Simulation summary

SnP2O7 (space group P-1, No. 2) was studied in r2SCAN, where its dω/dP of the highest-frequency phonon equals 4.3 cm-1/GPa, its −d ln ω_max/d ln V equals 0.15 and its bulk modulus (K) equals 42 GPa.
Within r2SCAN, Rh2S3 (space group Pbcn, No. 60) is found to have a dω/dP of the highest-frequency phonon of 4.2 cm-1/GPa, a −d ln ω_max/d ln V of 1.57, a lowest mode Grüneisen constant from 50 cm-1 upwards of 0.6 and a bulk modulus (K) of 161 GPa.
Within r2SCAN+rVV10, MgHg2S3 (space group Imm2, No. 44) is found to have a dω/dP of the highest-frequency phonon of 12.0 cm-1/GPa, a −d ln ω_max/d ln V of 2.06, a lowest mode Grüneisen constant from 50 cm-1 upwards of -2.5 and a bulk modulus (K) of 61 GPa.
L21 Cu2TiIn was studied in r2SCAN, where its dω/dP of the highest-frequency phonon equals 3.5 cm-1/GPa, its −d ln ω_max/d ln V equals 2.13, its lowest mode Grüneisen constant from 50 cm-1 upwards equals 1.93 and its bulk modulus (K) equals 134 GPa.
Mg4MnO5 (space group C2/m, No. 12) was studied in r2SCAN+U, where its dω/dP of the highest-frequency phonon equals 3.6 cm-1/GPa, its −d ln ω_max/d ln V equals 1.01, its lowest mode Grüneisen constant from 50 cm-1 upwards equals 0.88 and its bulk modulus (K) equals 165 GPa.
Within r2SCAN, RuB (space group Immm) is found to have a dω/dP of the highest-frequency phonon of 3.3 cm-1/GPa, a −d ln ω_max/d ln V of 1.23, a lowest mode Grüneisen constant from 50 cm-1 upwards of 1.22 and a bulk modulus (K) of 299 GPa. When RuB (P-6m2) is measured, the bulk modulus is 261 GPa (powder).
Within r2SCAN, La3Pd4Ge4 (space group Immm, No. 71) is found to have a dω/dP of the highest-frequency phonon of 3.9 cm-1/GPa, a −d ln ω_max/d ln V of 1.68, a lowest mode Grüneisen constant from 50 cm-1 upwards of 1.3 and a bulk modulus (K) of 97 GPa.